Simulation summary

| compound | symmetry | system | method | remark | result | experiment |
|---|---|---|---|---|---|---|
| selenium(IV) oxide | P212121 | - | r²SCAN+D3(BJ) | doubtful | electron effective mass 1.94 m0 | - |
| CaLa3Mn4O10 | Pc | - | r²SCAN+U | - | energy offset ΔE to the next same-spin valence band 0.36 eV | - |
| Ca2TeF2 | P-3m1 | under biaxial strain of -0.5% in the (11-20) plane | HSE06 | - | electron effective mass 0.53 m0 | - |
| GaInZnTeSe3 | P1 | - | r²SCAN+SOC | - | σ/τ (undoped, best-conducting axis, 900 K) 0.00066 ×10¹⁸ per Ω m s; intrinsic conductivity per relaxation time σ/τ at 900 K along the second most conductive axis 0.00051 ×10¹⁸ per Ω m s; electrical conductivity divided by relaxation time (undoped, third-best conducting axis, 900 K) 0.00037 ×10¹⁸ per Ω m s | - |
| magnesium trifluoromethanesulfonate | R-3 | - | r²SCAN+rVV10 | - | magnitude of the O quadrupole coupling constant 7.80 MHz; max. NQR freq. (O) 2.32 MHz; zz component of the F electric-field-gradient tensor in its principal axis system 27.7 ×10²¹ V/m²; η of the EFG at F 0.02 | - |
| PtRb2C2 | P-3m1 | T = 600 K | r2SCAN | - | lattice thermal conductivity along the a axis within a single 100 nm grain 0.58 W/mK; b-axis κ_ph within one 100 nm crystallite 0.58 W/mK; lattice thermal conductivity along the c axis within a single 100 nm grain 6.8 W/mK | - |
| PtTeSe4 | C2/m | platinum antisite on the tellurium site (PtTe), in the growth limit that most favours this defect | r²SCAN+rVV10 with HSE06 band edges | - | E_form (E_F at midgap) -0.09 eV | - |
| RhCoNb6 | Pm-3 | SL with (m, n) = (1, 1) | PBEsol | - | E_form -0.17 eV per atom | - |
| TaC(100) (Fm-3m)/TaP(001) (I41md) | - | - | r²SCAN+rVV10 | - | shortest nearest-neighbor distance across the interface 2.27 Å; Φ(TaC) − Φ(TaP) -0.907 eV | - |
| Os3FeRe4 | P-6m2 | - | r2SCAN | - | compression modulus 368 GPa | - |
| In3Sc5Ca | P63/mcm | - | r2SCAN | - | total magnon bandwidth W_mag 251 meV | - |
| diamond(001) covered by Ti5Si3 | - | - | r2SCAN | - | specific interface energy γ_i 3.56 J m-2 | - |
| CeReB4 | Pbam | - | r2SCAN | - | volume 10.7 Å³/atom | volume 10.56 Å³/atom (diffraction) |
| PuIn2CsI6 | P1 | - | r²SCAN+U | - | zz component of the Cs electric-field-gradient tensor in its principal axis system 2.44 ×10²¹ V/m²; η of the EFG at Cs 0.84; magnitude of the Cs quadrupole coupling constant 0.202 MHz; max. NQR freq. (Cs) 0.040 MHz | - |
| PdPt6Ti | P4/mmm | under biaxial strain of -2% in the (001) plane | EAM (force field) | - | E(ε) − E(0) 8.072 meV/atom; mean biaxial stress (tension positive) -4.224 GPa | - |
| C15H16N5O3 | P-1 | - | r²SCAN+rVV10 | - | volume 8.9 Å³/atom | - |